First-principles data

YVO4 (space group I41/amd)
functional: r2SCAN meta-GGA
band gap pressure coefficient: 7.1 meV/GPa
theoretical band gap volume deformation potential: -0.98 eV
theoretical slope of the minimum direct gap vs. ln(V/V0): -0.98 eV
K: 137 GPa
experiment: pressure slope of the gap = 18.7 meV/GPa (by optical absorption, on a single crystal), bulk modulus = 130 GPa (powder, high-pressure X-ray diffraction in nitrogen)